{"compound": "Na₅NpO₄", "space_group": "C2/m", "method": "DFT-r2SCAN", "magnitude of the Np spin magnetic moment with spin-orbit coupling [μB]": 2.37}
{"compound": "La₄As₂O₃S₆", "space_group": "Iba2", "method": "DFT-r2SCAN", "effective mass of electrons [mₑ]": 0.97}
{"compound": "TlCaSbCl₆", "space_group": "P312", "method": "MS2", "remark": "doubtful: it includes the strain energy of another functional's geometry", "formation energy [eV per atom]": -1.49}
{"compound": "Sn₃Ge₂Si₇", "space_group": "Cm", "system": "ε_[001] = +2.4%, uniaxial", "method": "DFT-PBEsol", "density of states within about 0.4 eV of the Fermi energy [states/eV per atom]": 0.155, "strain energy [meV/atom]": 2.746, "σ_uniaxial (tensile > 0) [GPa]": 1.533}
{"compound": "SrIn₄AgPd₂", "space_group": "Immm", "method": "DFT-PBEsol", "remark": "without LO-TO splitting", "highest Γ-point phonon frequency [cm⁻¹]": 175}
{"compound": "AgCu₂F₅", "space_group": "Cmcm", "method": "DFT-r2SCAN", "remark": "without LO-TO splitting", "highest Γ-point phonon frequency [cm⁻¹]": 528}
{"compound": "PtPdV₆Si₂Ge₂", "space_group": "Pm", "method": "DFT-HSE06", "remark": "doubtful: it includes the strain energy of another functional's geometry", "formation energy [eV per atom]": -0.46}
{"compound": "PtNi₆Ge", "space_group": "P-6m2", "system": "neutral antisite Pt on the Ni sublattice (site 2 of 2), 24 atoms per supercell, pure elements as reference", "method": "DFT-r2SCAN", "remark": "doubtful: it includes the strain energy of another functional's geometry", "energy of formation [eV]": 0.21}
{"compound": "AgCuSbTe3", "space_group": "P21/m", "method": "r2SCAN+rVV10", "formation energy [eV per atom]": -0.05}
{"compound": "NiZrF₆", "space_group": "R-3", "method": "r2SCAN+U", "magnitude of the Zr quadrupole coupling constant [MHz]": 2.74, "maximum zirconium nuclear quadrupole resonance (NQR) frequency [MHz]": 0.823, "EFG V_zz (F) [×10²¹ V/m²]": 7.45, "electric field gradient asymmetry η at the fluorine nucleus": 0.13}
{"compound": "InAuI2", "space_group": "C2/m", "system": "-1% uniaxial strain along [100]", "method": "MACE-MPA-0 (machine-learned potential)", "strain energy [meV/atom]": 0.041, "σ_uniaxial (tensile > 0) [GPa]": -0.035}
{"compound": "YAu₃Ga₂", "space_group": "P-1", "system": "neutral Ga interstitial, 24 atoms per supercell, pure elements as reference", "method": "DFT (LDA)", "remark": "doubtful: it includes the strain energy of another functional's geometry", "energy of formation [eV]": 0.35}
{"compound": "pyrochlore ytterbium titanate", "method": "r2SCAN0", "bulk modulus B [GPa]": 224, "experiment": "bulk modulus = 219 GPa (high-pressure X-ray diffraction)"}
{"compound": "Fe2GaSi", "space_group": "P4/mmm", "method": "DFT-r2SCAN", "EFG V_zz (Si) [×10²¹ V/m²]": -0.59, "electric field gradient asymmetry η at the silicon nucleus": 0.00}
{"compound": "BAlAs₂", "space_group": "Pmm2", "system": "+1.5% biaxial strain parallel to (001)", "method": "DFT-PBEsol", "remark": "without LO-TO splitting", "highest Γ-point phonon frequency [cm⁻¹]": 612}
{"compound": "LaMn6Sn4Ge2", "space_group": "P6/mmm", "method": "DFT-r2SCAN", "ω_p [eV]": 3.57, "root mean square (RMS) electron velocity on the Fermi surface [×10⁵ m/s]": 3.88, "ρλ [×10⁻¹⁶ Ω m²]": 17.3, "minimum plasma energy ħω_p [eV]": 3.22, "Drude plasma energy (maximum over directions) [eV]": 3.74, "resistivity–mean free path product along the best axis [×10⁻¹⁶ Ω m²]": 16.0}
{"compound": "C₁₆H₁₂O", "space_group": "P-1", "method": "r2SCAN+rVV10", "rigidity modulus [GPa]": 5.3, "Young modulus [GPa]": 13.7, "Poisson's coefficient ν": 0.30, "crystal density [g/cm³]": 1.38, "bulk modulus [GPa]": 11.2, "universal anisotropy": 2.3}
{"compound": "Ta₂Ni₉Al", "space_group": "P4/mmm", "method": "DFT-r2SCAN", "shortest Ni–Al distance [angstrom]": 2.51, "NN Ni–Ni separation [angstrom]": 2.51, "shortest Ta–Ni distance [angstrom]": 2.52}
{"compound": "LaScPt₂Zn", "space_group": "I-4m2", "system": "-3% biaxial strain parallel to (001)", "method": "DFT-r2SCAN", "ε_⊥ (normal to the (001) plane) [%]": 3.315}
{"compound": "AgI₂", "space_group": "P-1", "method": "r2SCAN+rVV10", "cohesive energy [eV per atom]": 2.19, "crystal density [g/cm³]": 5.68, "formation enthalpy with spin-orbit coupling [eV per atom]": -0.159}
{"compound": "ordered Hf₀.₅Zr₀.₅O₂", "space_group": "P2₁/c", "system": "for T = 300 K", "method": "DFT-r2SCAN", "κ_L [W m-1 K-1]": 14, "lattice thermal conductivity κ_pure of isotopically pure material [W m-1 K-1]": 15, "lattice thermal conductivity of a polycrystal with 100 nm grains [W m-1 K-1]": 9.1, "phonon thermal diffusivity [mm²/s]": 5.7, "volumetric heat capacity at constant volume [MJ/(m³ K)]": 2.52, "C_v-weighted anharmonic phonon linewidth as % of frequency": 1.8}
{"compound": "Ga (010)/single-layer WSe₂", "method": "r2SCAN+rVV10", "work of adhesion W_adh for rigid separation [J m-2]": 0.418, "height of the monolayer above the substrate surface [angstrom]": 3.00, "WF of the contact [eV]": 4.72}
{"compound": "C₁₁H₁₃CuN₅O₄", "space_group": "P-1", "method": "r2SCAN+rVV10", "effective hole mass at 16 degrees from the direction perpendicular to the a–c plane [mₑ]": 34}
{"compound": "Ta₄MoS₈", "space_group": "P6₃/mmc", "method": "DFT-r2SCAN", "D(E_F) [per eV per atom]": 0.13}